Calculated properties

HSE06 run on KCuP₂Se₅ (P2₁/c) finished: calculated band gap = 2.32 eV
HSE06+D3(BJ) run on C₄H₉Cl₂F₃O₃PSeSb (P2₁/c) finished: calculated band gap = 4.69 eV
HSE06 run on Na₃Ca₂PdO₆ (C2/m) finished: calculated band gap = 0.47 eV
rev-vdW-DF2 run on L10 AuCu (P4/mmm), -3% biaxial strain in the (100) plane finished: calculated band gap = 0.00 eV
HSE06 run on ThRu₃C (Pm3̄m) finished: calculated band gap = 0.00 eV
vdW-DF-cx run on Au10SnGe (P-1) finished: calculated band gap = 0.00 eV
HSE06 run on ordered In₀.₂₅Ga₀.₇₅N (R3m), strained +0.75% in shear between [11̄00] and [112̄0] finished: calculated band gap = 1.74 eV; vs lab value: In0.25Ga0.75N (alloy, P63mc): band gap = 2.55 eV (film, 105 nm, 295 K, optical transmission)
TM run on ordered AlP₀.₅As₀.₅ (Pmc2₁), at p = 4 GPa finished: calculated band gap = 1.69 eV
HSE06 run on (110) SrScCuSSe₂ surface (Cmcm), t_film = 11.2 Å finished: calculated band gap = 2.02 eV
BLYP run on LaYSc₂Au₄Ga₄ (C2/m) finished: calculated band gap = 0.00 eV
r2SCAN+rVV10 run on K2ZnGeS4 (I-4) finished: calculated band gap = 2.98 eV
HSE06 run on LiCa₃SbO₆ (R3̄c) finished: calculated band gap = 5.48 eV